DFT results

1. LaMg$_4$Ga$_2$ [Cmmm]: r2SCAN G 34.9 GPa, tensile modulus 85.6 GPa, Poisson coefficient 0.22, calculated density 3.90 g/cm3, B 51.8 GPa, universal anisotropy factor A$_U$ 0.50
2. half-Heusler ZrIrSb: r2SCAN calculated density 10.60 g/cm3, average nearest-neighbor distance 2.742 Å, lattice constant a 6.331 Å, Sb-site bond length averaged over the 4 nearest neighbours 2.742 Å [observed: a = 6.292 Å (polycrystal, 295 K, X-ray diffraction)]
3. Fr3PdF5 [P4/mbm]: r2SCAN atomic volume 24 A^3/atom
4. MgAl$_3$SiO$_6$(BO$_3$) [Pnma], temperature: 600 K: r2SCAN force from third-order IFCs as % of that from second-order IFCs at classical thermal displacements 18, percent of heat-carrying phonon scattering due to four-phonon processes 8, Wigner coherence term as a percentage of total κ$_L$ 20